{"formula": "TaVSn", "sg": "Imma", "case": "on the lattice of TaVAl", "xc": "optPBE-vdW", "density of states within about 0.2 eV of the Fermi level [states/eV per atom]": 0.758}
{"formula": "Sc4Ni2PdZn", "sg": "R-3m", "xc": "DFT (r2SCAN)", "bulk modulus [GPa]": 108}
{"formula": "orthorhombic MoNi3O10Te2", "sg": "P212121, #19", "xc": "r2SCAN+U", "mean Bader charge (Ni) [e]": 1.39, "mean Bader charge (Mo) [e]": 2.76, "mean Bader charge (Te) [e]": 2.36, "mean Bader charge (O) [e]": -1.17}
{"formula": "rhombohedral GaO6Sc3", "sg": "R-3, #148", "case": "scandium vacancy", "xc": "r2SCAN with HSE06 band edges", "zero phonon line (electron capture at charge -2) [eV]": 4.16, "relaxation energy (electron capture at charge -2) [eV]": 1.11, "mean phonon energy (electron capture at charge -2) [meV]": 61, "lower bound on the Huang Rhys factor (electron capture at charge -2)": 18.3, "classical barrier to nonradiative capture (electron capture at charge -2) [eV]": 2.08, "emission peak if radiative (electron capture at charge -2) [eV]": 3.05}
{"formula": "monoclinic S5SeZr3", "sg": "Cm, #8", "xc": "rVV10", "calculated band gap [eV]": 0.69}
{"formula": "La6RhPt5", "sg": "C2/m", "xc": "DFT (r2SCAN)", "permittivity at 633 nm (ε1)": -14, "permittivity at 633 nm (ε2)": 25}
{"formula": "A-type yttrium oxide", "xc": "sX-LDA", "calculated smallest direct gap [eV]": 5.696, "experiment": "Y2O3 (cubic, Ia-3): band gap 5.6 eV"}
{"formula": "triclinic NaC4N3 (sodium tricyanomethanide)", "sg": "P-1, #2", "xc": "DFT (r2SCAN)", "calculated least direct gap [eV]": 4.01}
{"formula": "TaCr2", "sg": "Fd-3m", "xc": "DFT (r2SCAN)", "bulk modulus [GPa]": 264}
{"formula": "HfTiN2", "sg": "R-3m", "xc": "DFT (r2SCAN)", "interband ε2 (3 eV)": 2.2, "interband ε2 (5 eV)": 4.3}
{"formula": "costibite CoSbS", "sg": "Pmn21", "xc": "PET-OMat-S (machine-learned potential)", "volume [Å³/atom]": 17.2, "experiment": "volume 17.15 Å³/atom (diffraction)"}
{"formula": "monoclinic CCsN2Rb", "sg": "Cm, #8", "xc": "DFT (r2SCAN)", "quadrupole coupling size (Rb) [MHz]": 6.19, "highest NQR line (Rb) [MHz]": 3.27, "field gradient Vzz (C) [×10²¹ V/m²]": -3.83, "field gradient's asymmetry (C)": 0.02}